Calculated properties

| Crystal | Symmetry | Case | lab value | Functional | Remark | Result |
|---|---|---|---|---|---|---|
| LiFeInF$_6$ | P4$_2$nm, #102 | - | - | r2SCAN+U | - | hole eff. mass (c direction) 37 mₑ |
| Li4HfF8 | Pnma | - | - | DFT (r2SCAN) | - | bulk modulus B 70 GPa |
| Ba$_2$HfSe$_2$S$_2$ | I4/mmm, #139 | - | - | HSE06+SOC | - | S$_{undoped}$(600 K) with DOS scattering -903 μV K⁻¹; S$_{undoped}$(900 K) with DOS scattering -728 μV K⁻¹ |
| CaMgSn$_2$O$_6$ | C2/m, #12 | superlattice period 2 + 2 | - | hybrid DFT (HSE06) | - | ρ 5.737 g/cm3; mean NN distance 2.087 Å; lattice parameter a 10.06 Å; b-axis length 3.068 Å; lattice constant c 14.92 Å; angle between the a and c axes of the conventional cell 90.79 deg |
| ZrRuBr$_6$ | P31m, #157 | - | - | r2SCAN+rVV10 | - | effective mass of electrons 1.73 mₑ |
| Ca$_2$YNbO$_6$ | P2$_1$/c, #14 | n-type carriers | - | HSE06+SOC | - | thermopower at 600 K for a doping level of 1e+18 cm⁻³ -686 μV K⁻¹; thermopower at 600 K for a doping level of 1e+19 cm⁻³ -489 μV K⁻¹; thermopower at 600 K for a doping level of 1e+20 cm⁻³ -304 μV K⁻¹; thermopower at 600 K for a doping level of 1e+21 cm⁻³ -155 μV K⁻¹ |
| Np2H2TeS | P-3m1 | - | - | DFT (r2SCAN) | - | magnetic moment per atom 0.00 μB per atom |
| chalcopyrite CuGaTe$_2$ | - | - | thermal conductivity = 5.5 W/(m K) (polycrystal, 97% dense, 300 K, absolute steady-state method), thermal conductivity = 0.064 W/(cm K) (chalcopyrite) | DFT (r2SCAN) | - | κ$_{lat}$ along the a axis at 300 K from the phonon Boltzmann equation in r2SCAN 11.82 W/(m·K); r2SCAN lattice thermal conductivity κ$_L$ in the b direction at 300 K from the phonon Boltzmann equation 11.82 W/(m·K); κ$_L$ along c at 300 K (r2SCAN-BTE) 11.90 W/(m·K); phonon mean free path at 50% cumulative lattice thermal conductivity at 300 K (BTE, r2SCAN) 174.5 nm; isotopically pure average lattice thermal conductivity at 300 K (r2SCAN, BTE) 12.09 W/(m·K); four-phonon scattering fraction for heat-carrying modes at 300 K from the Boltzmann transport equation with r2SCAN 14.8 % |
| h-BaTiO$_3$ | - | native Ba interstitial | - | r2SCAN with HSE06 band edges | The perfect crystal gains by a distortion that a defect or a carrier set off in another calculation, so it is probably unstable at 0 K, and these numbers are for the undistorted form | emission FWHM at 300 K for hole capture in charge state +1 0.63 eV |
| HfFeIrAl | F-43m, #216 | - | - | DFT (r2SCAN) | - | vib. free energy (50 K) 38 meV per atom; vib. free energy (100 K) 36 meV per atom; vib. free energy (200 K) 22 meV per atom; vib. free energy (298 K) -2 meV per atom; vib. free energy (600 K) -119 meV per atom; vib. free energy (1000 K) -332 meV per atom |
| cubic ZnSe | - | vacancy on the Se sublattice | - | hybrid DFT (HSE06) | - | magnetic moment (q = +2) 0 Bohr magnetons; magnetic moment (q = 0) 0 Bohr magnetons |
| Sr$_2$Ti$_6$O$_{13}$ | C2/m, #12 | - | - | r2SCAN+U | - | rms atomic displacement of strontium per Cartesian direction at 298 K 0.115 Å; rms atomic displacement of titanium per Cartesian direction at 298 K 0.066 Å; rms atomic displacement of oxygen per Cartesian direction at 298 K 0.088 Å |
| In$_5$N$_4$Sb | R3m, #160 | - | - | MACE-MPA-0 (machine-learned potential) | without LO-TO splitting | maximum zone-center phonon frequency (no LO-TO splitting) 559 cm-1 |
| MgScInBr6 | P312 | - | - | r2SCAN+rVV10 | - | bulk modulus B 20 GPa |
| KUH$_2$Br$_8$ | P-1, #2 | - | - | r2SCAN+rVV10 | - | formation energy from the elements -1.14 eV/atom |
| NaIn$_3$As$_2$S$_2$ | P-4m2, #115 | - | - | DFT (PBEsol) | - | ρ 4.397 g/cm3; mean NN distance 2.577 Å; lattice parameter a 4.191 Å; lattice constant c 12.51 Å; Na-site bond length averaged over the 4 nearest neighbours 2.737 Å |